Calculated properties

Crystal & Symmetry & System & Functional & Remark & Result & observed \\
\hline
orthorhombic Ca$_{2}$Au$_{5}$Zn$_{5}$ & #47 & - & r²SCAN & - & elastic constant (C44) 31.4 GPa; elastic constant (C55) 31.4 GPa; elastic constant (C66) 29.6 GPa & - \\
rhombohedral Pt$_{3}$Cu$_{2}$ & #166 & P = 8 GPa & HSE & - & lowest optical phonon at the zone centre (negative if imaginary) 46.91 cm⁻¹ & - \\
Zn2HfCl8 & C2/m & - & r²SCAN+rVV10 & - & volume 26.1 Å³/atom & - \\
tetragonal Ti$_{10}$NiSnSb$_{4}$ & #97 & - & r²SCAN & - & formation energy -0.53 eV/atom & - \\
tetragonal ruthenium monosulfide (RuS) & #129 & - & r²SCAN+rVV10 & - & exfoliation energy 27.5 meV/Å²; exfoliation energy 103 meV/atom; layer states at Fermi level 0.25 per eV per atom; layer work function 4.82 eV; layer thickness between outermost nuclei 2.48 Å & - \\
zinc-blende gallium arsenide & #216 & +4.5% [001]/[110] shear strain & GFN1-xTB (tight binding) & without LO-TO splitting & highest zone-center phonon frequency 222 cm-1 & unstrained GaAs (F-43m): highest zone-centre phonon 267.5 cm⁻¹ (zone-centre TO phonon) \\
cubic Pt$_{6}$Al$_{2}$B & #225 & - & r²SCAN & - & reflectance (450 nm) 58 %; reflectance (550 nm) 65 %; reflectance (633 nm) 61 %; reflectance (650 nm) 60 % & - \\
cubic NiSbP & #198 & - & r²SCAN & - & states at Fermi level with spin-orbit coupling 0.24 per eV per atom & - \\